Simulation summary

optB88-vdW predicts that ordered In0.5Al0.5P [P3m1, #156] has a mean electron effective mass of 0.39 m_e.

PW91 gives CTiV [R3m, #160] (on the lattice of ZrTiC) a density of states within about 0.2 eV of the Fermi level of 1.102 states/eV per atom and a mean Fermi velocity of 2.261 10⁵ m/s.

r2SCAN+D3(BJ) gives AsCNbTi [P4/mmm, #123] a volume of 14.0 Å³/atom.

r2SCAN predicts that MoNb2N3 [P-6m2] has a resistivity from phonons at 300 K (in the basal plane) of 51.30 μΩ cm, a resistivity from phonons at 300 K (along c) of 61.15 μΩ cm, an electron-phonon coupling constant λ of 1.403 and an electrons' mean free path at 300 K of 4.116 nm.

PET-OMAD-S (machine-learned potential) gives ordered Zn0.5Cd0.5Te [P-4m2, #115] a volume of 31.0 Å³/atom.

LDA predicts that a nanosheet of NbS2 (two layers, parallel, S over a hollow) has a density of states within about 0.2 eV of the Fermi level of 0.837 states/eV per atom.

linear response in PBEsol predicts that BBeTa [P-6m2, #187] has an electron-phonon coupling λ of 0.05.

PBE predicts that Ge2HoMo2Ru4 [P4/mmm, #123] has a volume of 16.4 Å³/atom.

RPBE+D3 predicts that CaP2Zn2 [P-3m1, #164] has a volume of 19.3 Å³/atom. When it is measured, the volume is 19.31 Å³/atom (diffraction).

PBEsol+DMFT at 600 K predicts that B2MgMnO5 [P-1, #2] (double counting: following, kelvin: 600) has a magnetic ions' share of the states at the poorer edge of the gap by DMFT, taken as 0 if there is no gap or a wide band sets it of 0.0 % and a mean lasting moment of the Mn atoms by DMFT of 4.9 μB.

HSE06 gives GaHfLiPd [F-43m, #216] a net magnetic moment of 0.00 μB/atom.

r2SCAN+U gives CoF5Li3 [P3, #143] a calculated least direct gap of 3.84 eV.